DFT results

* HfF4 (hafnium tetrafluoride) [P4_2/m, tetragonal]: r²SCAN distance to the convex hull 0.0 meV/atom, cohesive energy 6.05 eV atom⁻¹, ρ_calc 7.11 g/cm^3, SOC-corrected formation energy -4.071 eV atom⁻¹ [measured: HfF4 (C2/c): cohesive energy 5.97 eV per atom (heats of formation); HfF4 (ZrF4 type, C2/c): formation enthalpy -1930 kJ/mol; HfF4 (monoclinic, C2/c): density 7.13 g/cm³]
* SrAl2Si2 [P-3m1, trigonal]: HSE06+SOC intrinsic Saa(300 K) -59 uV/K, intrinsic Saa(600 K) -78 uV/K, intrinsic Saa(900 K) -88 uV/K, intrinsic Seebeck coefficient along the c axis at 300 K 25 uV/K, intrinsic Seebeck coefficient along the c axis at 600 K 48 uV/K, intrinsic Seebeck coefficient along the c axis at 900 K 63 uV/K
* TaAu [P4/nmm, tetragonal], -1.2% strain applied along the [100] axis: PET-OMAD-S (machine-learned potential) lowest zone-center optical phonon frequency (negative if imaginary) 53.37 cm⁻¹
* AuCuSn [I4/mmm]: GGA-PBEsol ρ_calc 11.84 g/cm^3, average nearest-neighbour interatomic distance 2.667 Å, length of lattice vector a 4.079 Å, c-axis lattice parameter 12.79 Å, mean bond length between the Au site and its 9 nearest neighbours 2.764 Å
* LaMnNiGe2 [I-4m2]: r²SCAN nearest-neighbour bond length d(Mn–Ge) 2.47 Å, nearest-neighbour bond length d(Ni–Ge) 2.47 Å, nearest-neighbour bond length d(La–Ge) 3.25 Å
* InAlP2(001)/YGa2 interface: r2SCAN with HSE06 band edges (remark: this method failed its lab check) Ec − EF at the interface 0.91 eV, EF − Ev at the interface 1.32 eV
* Fm-3m SrTe(100) on P-4m2 InGaSb2(100) [zincblende (110)]: r2SCAN+rVV10 with HSE06 band edges valence band offset of SrTe with respect to InGaSb2 -0.79 eV, conduction band offset of SrTe with respect to InGaSb2 1.29 eV
* Sr6Al7O16F [I-42d, tetragonal], F self-interstitial: r2SCAN with HSE06 band edges (remark: further charges may be stable) no. of unpaired electrons for defect charge 0 1, no. of unpaired electrons for defect charge -1 0.00
* HgP2(010) slab [Pna2_1, orthorhombic], Hg-terminated, with P beneath and, on the other side, P-terminated, with P beneath: r²SCAN γ_avg 0.63 J m⁻², mean surface stress (fxx + fyy)/2 (tension positive) 0.8 N/m
* columbite titanium dioxide: Buckingham (force field) shear modulus (VRH average) 108.9 GPa, E_VRH 281.5 GPa, Poisson's ratio (Voigt–Reuss–Hill average) 0.293, longitudinal sound speed in the polycrystalline material 9.171 km s⁻¹, transverse acoustic velocity vT in polycrystalline form 4.964 km s⁻¹, elastic-constant Debye temperature TD 765.4 K [measured: TiO2 (phase not stated): Poisson's ratio 0.28 (polycrystal, 298 K); TiO2 (rutile, P42/mnm): shear modulus 111 GPa, longitudinal speed of sound 9.253 km/s (single crystal, 298 K, Hill average from single-crystal constants, ultrasonic pulse), transverse speed of sound 5.04 km/s, Debye temperature 760 K; TiO2 (tetragonal): Young's modulus 283 GPa]
* La8GeSb5 [I-4, tetragonal]: r2SCAN+rVV10, for the best-conducting or the mean polarisation (remark: above a zero of ε1 at 0.83 eV that is too damped to count) lowest plasmon energy ħω_p (highest-conductivity or averaged polarization) 13.43 eV
* ordered ZnGe0.5Si0.5As2 [I-4, tetragonal]: r²SCAN avg. Bader charge (Zn) 0.58 e, avg. Bader charge (Ge) 0.53 e, avg. Bader charge (Si) 1.30 e, avg. Bader charge (As) -0.75 e
* MgLa2FeO6 [C2/m, monoclinic]: r²SCAN cell volume per atom 11 Å³/atom
* cubic magnesium nitride: HSEsol calculated widest band gap in the vicinity of the Fermi level 2.748 eV, calculated energy separation between the highest filled and lowest empty states 2.748 eV [measured: band gap 2.8 eV]
* ZnSnF4 [P-1, triclinic]: r²SCAN position of the strongest infrared absorption band 391 cm⁻¹, integrated IR intensity (strongest peak) 270 km/mol, total IR intensity 1888 km/mol, largest ωLO among the polar modes 503 cm⁻¹
* La4PdAg3 [P4/mmm, tetragonal], substitutional Au impurity at the Ag site (14-fold site), 1 in every 12 substituted: AM05 (remark: doubtful: it includes the strain energy of another functional's geometry) energy of substitution -1.0 eV